crystal, space group, case, observed, method, remark, magnetic moment [μB/atom]
Li3Ga2, R-3m, -, -, r2SCAN meta-GGA, -, 0.00
G-phase Ta₆Co₁₆Si₇, -, -, -, r2SCAN meta-GGA, -, 0.00
Y6Fe2Zn, Immm, -, -, r2SCAN meta-GGA, -, 0.00
W₂Be, I4/mcm, -, -, r2SCAN meta-GGA, -, 0.00
KCrSe₂, R3m, -, "KCrSe2 (R-3m): saturation moment per atom = 0.6825 μB (in a saturating field, 2 K, vibrating-sample magnetometry)", r2SCAN meta-GGA, -, 0.75
K3CdNp2O9, P3m1, -, -, r2SCAN+U, -, 0.00
NbFeBe, Imma, -, -, DFT (PBEsol), -, 0.00
U₂Ir₂In, P4/mbm, -, -, r2SCAN meta-GGA, -, 0.00
BaCu, P6₃/mmc, -, -, r2SCAN meta-GGA, -, 0.00
Cu₈MnTa₁₀F₆₀, I4/m, -, -, r2SCAN+U, the magnetic order is undecided, 0.06
VHf2SeS5, Cm, at 3 GPa, -, DFT (PBEsol), -, 0.12
Mn₂GeTaSe₆, Pm, -, -, r2SCAN+rVV10, the magnetic order is undecided, 0.11